Computed values

| formula | space group | system | functional | calculated bandgap [eV] | observed |
|---|---|---|---|---|---|
| Mn3CoSi | #198 | - | HSE06 hybrid DFT | 0.00 | - |
| WFe2Ni | P4/mmm | - | r2SCAN meta-GGA | 0.00 | - |
| Zn3CdHfO6 | #160 | - | r2SCAN meta-GGA | 0.00 | - |
| Ag2PbSiS4 | #23 | - | HSE06 hybrid DFT | 1.35 | Ag2PbSiS4 (orthorhombic): band gap 1.87 eV |
| beta-stannous sulfide | - | +2% equibiaxial strain in (001) | DFT-LDA | 0.23 | unstrained SnS (orthorhombic, Pnma): band gap 1.09 eV (300 K, direct) |
| BaGeAs2O8 | #12 | ε_biax = -3% in the (001) plane, all other strains zero | r2SCAN meta-GGA | 4.04 | - |
| SnPdTe3Se | P3m1 | -0.75% biaxial strain in the (0001) plane | OFR2 | 0.00 | - |
| HfAlC2 | #123 | - | HISS | 0.00 | - |
| Rh2AuSi | P4/mmm | - | r2SCAN meta-GGA | 0.00 | - |
| red copper oxide(110) surface | #63 | 13.1 Å slab | HSE12s | 1.99 | bulk Cu2O (Pn-3m): band gap 2.17 eV (0 K, direct) |
| Ti4Mn3Cu | #123 | - | r2SCAN meta-GGA | 0.00 | - |
| Cd0.625Zn0.375GeP2 | #122 | randomly substituted solid solution | HSE06 hybrid DFT | 1.82 | - |
| platinum(IV) fluoride | #109 | - | DFT-LDA | 1.23 | - |
| RbCu2VS4 | #40 | structure relaxed at the r²SCAN level | PBE0 | 2.87 | band gap 1.45 eV (optical measurement) |
| Li2H6PtO6 | #147 | 2D sheet, 2 layers thick | HSEsol | 4.76 | - |
| Na6VBr8 | #225 | - | HSE06 hybrid DFT | 4.13 | - |